- Y4TeSe3 in P63/mmc: r2SCAN+rVV10 volume 24.9 Å³ per atom
- trigonal MnCd₂Tl₃Cl₉ in P-3m1: r2SCAN+U+rVV10 volume 26.4 Å³ per atom
- AlCl3 in R-3c: PET-OMat-S (machine-learned potential) volume 21.1 Å³ per atom [measured: AlCl3 (C2/m): volume 22.09 Å³/atom (diffraction)]
- hexagonal SnTi₂ in P6₃/mmc, at a pressure of 4 GPa: HSE06 volume 17.4 Å³ per atom [measured: SnTi2 (P63/mmc) at ambient pressure: volume 17.81 Å³/atom (diffraction)]
- monoclinic Mg₄SiS₆ in Cc: r2SCAN volume 21.6 Å³ per atom
- orthorhombic GaAu₃ in Cmcm: r2SCAN volume 17.4 Å³ per atom
- monoclinic Lu₂YFr₃S₆ in C2/m, at a pressure of 4 GPa: r2SCAN volume 27.0 Å³ per atom
- tetragonal AlFe₂Ge₂ in P-4c2: r2SCAN volume 14.3 Å³ per atom
- cubic GaGdO₃ in Pm-3m: PBEsol volume 11.0 Å³ per atom
- C4H4N4Cl2 in P21/c: r2SCAN+rVV10 volume 11.3 Å³ per atom [measured: volume 11.97 Å³/atom (293 K, diffraction)]
- InGa2N2As in Imm2, +1.5% biaxial strain in the (001) plane: MS-PBEl volume 16.4 Å³ per atom
- rhombohedral Fe₃TiP₆O₂₄ in R3: r2SCAN+U volume 13.8 Å³ per atom
- monoclinic MoVGe₄ in C2/m: PBEsol volume 14.6 Å³ per atom
- orthorhombic Pb₂Se₅ in P2₁2₁2: r2SCAN+rVV10 volume 28.6 Å³ per atom
- alpha-NiS: r2SCAN volume 14.1 Å³ per atom [measured: volume 13.71 Å³/atom (300 K, diffraction)]
- tetragonal Zr₄HfN₅ in I4/mmm, (110) in-plane biaxial strain of +2.25%: PBEsol volume 12.1 Å³ per atom
- rhombohedral Zr₃Si₃N₈ in R3: PBEsol volume 11.7 Å³ per atom
- monoclinic KSbO₂ in C2/c: r2SCAN volume 18.8 Å³ per atom
- Sn5Te6 in R-3m: optB86b-vdW volume 32.0 Å³ per atom
- orthorhombic Pb₂SeTe in Pmm2, +0.8% strain applied along the [010] axis: r2SCAN volume 33.0 Å³ per atom
- tetragonal Pd₄Si in P4/nmm: MACE-MPA-0 (machine-learned potential) volume 15.5 Å³ per atom
- hexagonal TiO₂ in P6₃/mmc: PBEsol volume 24.3 Å³ per atom [measured: TiO2 (P42/mnm): volume 10.41 Å³/atom (diffraction)]
- trigonal MoWScO₆ in P-31c: r2SCAN+U volume 11.7 Å³ per atom
- monoclinic P₂Se₅ in P2₁/c: r2SCAN0 volume 29.6 Å³ per atom [measured: volume 26.97 Å³/atom (295 K, diffraction)]
- hexagonal WNb₄CN₄ in P-6m2: r2SCAN volume 10.8 Å³ per atom
- trigonal Al₃Au₂ in P-3m1: r2SCAN+rVV10 volume 17.5 Å³ per atom
- rhombohedral Al₉Mg₂Ca in R-3m: r2SCAN volume 19.0 Å³ per atom
- Mg2Y3Zn in P-3m1: HSE06 volume 26.1 Å³ per atom
- Rb3NaTi2Cl9 in Cm: r2SCAN+U+rVV10 volume 26.2 Å³ per atom
- Tl2MgNp3O12 in P-1: r2SCAN+U volume 17.7 Å³ per atom
- orthorhombic Al₂InP₃ in Immm: HSE03 volume 17.6 Å³ per atom
- trigonal Ga₂Mg₂Te₂Se₃ in P-3m1: rev-vdW-DF2 volume 26.3 Å³ per atom